Calculated properties

r²SCAN and r²SCAN+rVV10 gives Te2O3F2 (P-1) a high-frequency dielectric constant ε∞ of 4.02, a lattice contribution to the static dielectric constant of 10.9, an index of refraction (n) of 2.00, an optical birefringence of 0.161, a normal-incidence reflectivity from ε∞ of 0.112 and an electronic polarizability αe of 11.9 Å³ per formula unit.
r²SCAN predicts that Mg2Hf2Rh3 (#166) has a bulk modulus B0 of 115 GPa.
r²SCAN+rVV10 gives Zr3AsTe3 (#176) a shear modulus G of 34 GPa and a modulus of elasticity in tension of 83 GPa.
r²SCAN+rVV10 gives MgGeTe2 (#166) a shear modulus G of 33.1 GPa, a modulus of elasticity in tension of 82.1 GPa, a Poisson's ratio of 0.24, a calculated density of 5.52 g/cm³, an inverse volume compressibility of 53.0 GPa and a universal anisotropy index (5G_V/GR + KV/KR − 6) of 0.45.
HSE gives a F-for-O substitution next to a H interstitial defect in cubic Y2O3 (#206) (remark: shallow levels aren't counted) a highest stable charge state of 2 e and a most negative stable charge state of -2 e.
mBJ predicts that coesite (SiO2) (C2/c) has a calculated Eg (direct) of 8.216 eV. In the lab, SiO2 (P42/mnm) shows an optical gap of 8.75 eV (single crystal, 290 K, optical absorption threshold).
r²SCAN gives HfNiGe (#216) an rms vibrational amplitude of hafnium along a single axis at T = 0 K of 0.028 Å, an rms vibrational amplitude of nickel along a single axis at T = 0 K of 0.038 Å and an rms vibrational amplitude of germanium along a single axis at T = 0 K of 0.036 Å.
GGA-PBEsol predicts that RuIr2 (Cmcm) has a λep of 0.534 and an electron MFP at 300 K of 5.448 nm.
r²SCAN predicts that EuHg (#221) (input space group Pnma, No. 62) has a magnetic moment per atom of 3.54 μB/atom.
r²SCAN predicts that CuCoAlSe4 (#91) has a centroid of the Cu-projected phonon DOS of 144 cm⁻¹, a centroid of the Co-projected phonon DOS of 207 cm⁻¹, a centroid of the Al-projected phonon DOS of 253 cm⁻¹ and a centroid of the Se-projected phonon DOS of 162 cm⁻¹.
r²SCAN predicts that ordered Mg0.5Zn0.5Ag (#44) has an imaginary part of the dielectric constant due to interband transitions at 0.5 eV of 37, an imaginary part of the dielectric constant due to interband transitions at 0.75 eV of 61, an imaginary part of the dielectric constant due to interband transitions at 1 eV of 55, an imaginary part of the dielectric constant due to interband transitions at 1.25 eV of 30, an imaginary part of the dielectric constant due to interband transitions at 1.5 eV of 20 and an imaginary part of the dielectric constant due to interband transitions at 2 eV of 13.
HSE gives a (101)-oriented surface of La5Ag4Al (#123) (slab thickness = 11.0 Å) a calculated energy gap of 0.00 eV.
r²SCAN predicts that LaRhGa (P4/nmm) has an unscreened Drude plasma energy of 3.54 eV, a lowest principal unscreened plasma frequency of 3.35 eV, a lowest-energy plasmon of 12.49 eV, a solar absorptance at zero transmittance of 46 %, a VLT (10 nm film) of 24 % and a width of the energy range where the principal components of Re ε differ in sign of 0.00 eV.
r²SCAN predicts that ScZrPSe (R3m) has a Fermi-level density of states of 0.27 per eV per atom.
r²SCAN shifted to the HSE06 gap gives Co3MnS4 (#215) a long-wavelength limit of the optical refractive index n∞ of 2.75, a high-frequency dielectric constant ε∞ of 7.58, a 589 nm refractive index of 3.35, a lowest photon energy with direct absorption coefficient α_dir ≥ 1 μm⁻¹ of 2.36 eV, a calculated absorption threshold measured from the band-gap energy of 0.63 eV and a lowest photon energy with direct absorption coefficient α_dir ≥ 10 μm⁻¹ of 2.39 eV.
r²SCAN+U gives Ba2TaMoO6 (#225) a magnitude of CQ(Ta) of 10.7 MHz, a highest zero-field quadrupole resonance frequency of the Ta nuclei of 2.30 MHz, a Vzz at the Mo nucleus of -0.11 ×10²¹ V/m², an EFG asymmetry (Mo) of 0.00, a magnitude of CQ(Mo) of 0.058 MHz and a highest zero-field quadrupole resonance frequency of the Mo nuclei of 0.018 MHz.
SevenNet-l3i5 (machine-learned potential) gives B1 NaF (biaxial ε∥ = +0.8%, (001) plane) a volume of 13.1 Å3/atom. In experiments on unstrained NaF (Fm-3m), the volume is 12.44 Å³/atom (303 K, diffraction).
LDA gives a Cu-for-In substitution in rhombohedral In2O3 (doped with 25% copper) a total magnetization of the cell of 0.000 Bohr magnetons and a maximum local spin moment of 0.000 Bohr magnetons.
r²SCAN gives the Si–Zr antisite pair in C49 ZrSi2 (charge: 0) an E_f (close antisite pair) of 3.82 eV.
GFN1-xTB (tight binding) predicts that fcc Pd has a Hill shear modulus of 8.46 GPa, a polycrystalline Young's modulus (Hill) of 24.92 GPa, a C11 of 151.0 GPa, a C12 of 148.4 GPa, a C44 of 22.53 GPa and a ν_VRH of 0.472. Experiment gives Pd (Fm-3m) a shear modulus of 43.5 GPa (fcc), a Young's modulus of 123 GPa (polycrystal, conventional grain size), a C11 of 227.1 GPa (cubic, single crystal), a C12 of 176 GPa (fcc, 298 K), a C44 of 71.73 GPa (cubic, single crystal, 300 K) and a Poisson's ratio of 0.39 (fcc).
r²SCAN predicts that CoCu2In3 (#65) has a volume of 17.9 Å3/atom.
r²SCAN with HSE06 band edges gives an Al-for-Si substitution in BaSiF6 (#166) (remark: further charges may be stable) a PL FWHM (300 K, electron capture, initial charge 0) of 1.00 eV.
r²SCAN+rVV10 with HSE06 band edges gives the tetragonal SmSF(001)/cubic ZnSe(110) heterointerface (remark: 4f levels left out) a valence band lineup (film measured from the substrate) of -1.20 eV and a conduction band lineup (film measured from the substrate) of -1.51 eV.
HSE predicts that elpasolite Cs2NaLaBr6 (Fm-3m) has a high-frequency dielectric constant ε∞ of 2.88, an index of refraction (n) of 1.70, an optical birefringence of 0.000, a normal-incidence reflectivity from ε∞ of 0.067 and an electronic polarizability αe of 34.6 Å³ per formula unit.